Simulation summary

Within r2SCANh, Mg2Sn2AsP3 (C2) is found to have a formation energy of -0.4 eV per atom.

ThCoSi3 (I4mm) was studied in r2SCAN, where its formation energy equals -0.6 eV per atom.

Within HSE06, Cs2Li2SeS (P-6m2) is found to have a formation energy of -1.2 eV per atom.

Within r2SCAN, RuTa2O7F (Cmmm) is found to have a formation energy of -2.5 eV per atom.

Within r2SCAN, BaNiIr2 (R3m) is found to have a formation energy of -0.2 eV per atom.

BaSn2Sb2 (R-3m) was studied in r2SCAN, where its formation energy equals -0.5 eV per atom.

Within r2SCAN+U+rVV10, NaPb2MnCl8 (P2/m) is found to have a formation energy of -1.4 eV per atom.

Pd2AlGa (P4/mmm) (3 + 3 superlattice) was studied in PET-OMat-S (machine-learned potential), where its formation energy equals -0.7 eV per atom.

Within r2SCAN+rVV10, CdSn2As2 (R-3m) is found to have a formation energy of -0.1 eV per atom.

La3TiO6 (Cmc21) was studied in r2SCAN+U, where its formation energy equals -3.6 eV per atom.

Sc2Ir3Al9 (Cmcm) was studied in r2SCAN, where its formation energy equals -0.9 eV per atom.

Ca2PdZn2P3 (P63/mmc) was studied in r2SCAN, where its formation energy equals -0.9 eV per atom.

Within HSE06, V2PdAu (P4/mmm) is found to have a formation energy of -0.1 eV per atom.

Within r2SCAN+rVV10, LiCe2Br8 (C2/m) is found to have a formation energy of -1.9 eV per atom.

hexagonal La(OH)3 (P63/m) was studied in r2SCAN, where its formation energy equals -2.1 eV per atom. Experimentally, La(OH)3 (P63/m) has a formation enthalpy of -1410 kJ/mol, or -2.0877 eV/atom (298.15 K).

Within HSE06, Ba2Cu2BiAs (P-3m1) ((2,2) superlattice) (remark: doubtful: it includes the strain energy of another functional's geometry) is found to have a formation energy of -0.8 eV per atom.

Al3N2Sb (Immm) was studied in RPA@r2SCAN, where its formation energy equals -0.3 eV per atom.

Within revTPSS, V2AlC MAX phase is found to have a formation energy of -0.6 eV per atom. In the lab, it shows a formation enthalpy of -188.3 kJ/mol (298 K, from measured equilibrium temperature).

MoPt2Au2 (P-3m1) was studied in LAK (remark: doubtful: it includes the strain energy of another functional's geometry), where its formation energy equals 0.0 eV per atom.

Within r2SCAN, PtCu8Au2 (Immm) is found to have a formation energy of 0.0 eV per atom.

C18H17BrN2O2 (P21) was studied in r2SCAN+rVV10, where its formation energy equals -0.1 eV per atom.

Within r2SCAN, B3O2F5 (P21/c) is found to have a formation energy of -2.8 eV per atom.

Within HSE06, Cu2PbTe3 (Imm2) is found to have a formation energy of -0.2 eV per atom.

Within r2SCAN, HgCd2STe2 (C2) is found to have a formation energy of -0.4 eV per atom.